Simulation summary

| Compound | Space group | Theory | Young's modulus calculated with HSE06 [GPa] | Modulus of rigidity [GPa] | B (HSE06) [GPa] | observed |
|---|---|---|---|---|---|---|
| pyrophanite (manganese titanate) | No. 148 | hybrid DFT (HSE06) | 181 | 68.2 | 178 | bulk modulus = 170 GPa |